Simulation summary

crystal & space group & system & measured & method & result \\
\hline
V8WMo4 & Cm & - & - & r2SCAN & 3d orbital population per V atom (occupied states) 3.9; V 3d-band center vs. EF (occupied states) -1.47 eV; 5d orbital population per W atom (occupied states) 5.0; W 5d-band center vs. EF (occupied states) -2.49 eV; 4d orbital population per Mo atom (occupied states) 5.4; Mo 4d-band center vs. EF (occupied states) -2.46 eV \\
Sn2Mg5Ca & Immm & - & - & r2SCAN & dNN(Mg–Sn) 2.87 angstrom; dNN(Ca–Sn) 3.33 angstrom \\
rock-salt CaO & Fm-3m & - & - & r2SCAN & average Ca vibrational frequency ωav 240 1/cm; average O vibrational frequency ωav 349 1/cm \\
Na4Pd3IrO8 & C2/m & - & - & HSE06 & maximum absolute site-projected moment within Ir spheres 0.51 μ_B \\
Ba2IrPdGa6 & R-3m & - & - & r2SCAN & bulk modulus K 77 GPa \\
KB3S5 & P1 & uniaxial [010] strain of +1.2% & - & evGW0@r²SCAN & theoretical smallest valence-to-conduction band gap at the same k-point 4.706 eV \\
ZnRuCr & I4mm & - & - & r2SCAN & interband ε2 at 0.5 eV 31; interband ε2 at 0.75 eV 54; interband ε2 at 1 eV 28; interband ε2 at 1.25 eV 28; interband ε2 at 1.5 eV 29; interband ε2 at 2 eV 34 \\
CoFeMnGe & F-43m & - & saturation moment per atom = 1.052 μB (5 K, SQUID magnetometry) & r2SCAN & μ_0M_s 1.03 T; electron spin polarisation at εF 81 % \\